{"formula": "LiTi2O4 (spinel, Fd-3m, Z = 8, 300 K)", "source": "measured", "unit cell volume [Å³]": 594}
{"formula": "SrS (B1, Fm-3m, 8 atoms per cell)", "source": "measured", "unit cell volume [Å³]": 220}
{"formula": "CaCoH12C6O12 (C2/c, Z = 4, 298 K, diffraction)", "source": "measured", "unit cell volume [Å³]": 1190}
{"formula": "FeH16C4N2Cl4 (Pbca, Z = 4, 110 K, diffraction)", "source": "measured", "unit cell volume [Å³]": 1120}
{"formula": "C7H8ClNO3 (P-1, Z = 2, 180 K, diffraction)", "source": "measured", "unit cell volume [Å³]": 396}
{"formula": "SiPb4Br4O4 (P21/c, 52 atoms per cell, diffraction)", "source": "measured", "unit cell volume [Å³]": 1230}
{"formula": "HoAl3B4O12 (R32, hexagonal axes, 60 atoms per cell, 100 K, diffraction)", "source": "measured", "unit cell volume [Å³]": 540}
{"formula": "NiBi3 (orthorhombic Pnma, Pnma, 16 atoms per cell, single crystal, single-crystal X-ray diffraction)", "source": "measured", "unit cell volume [Å³]": 418}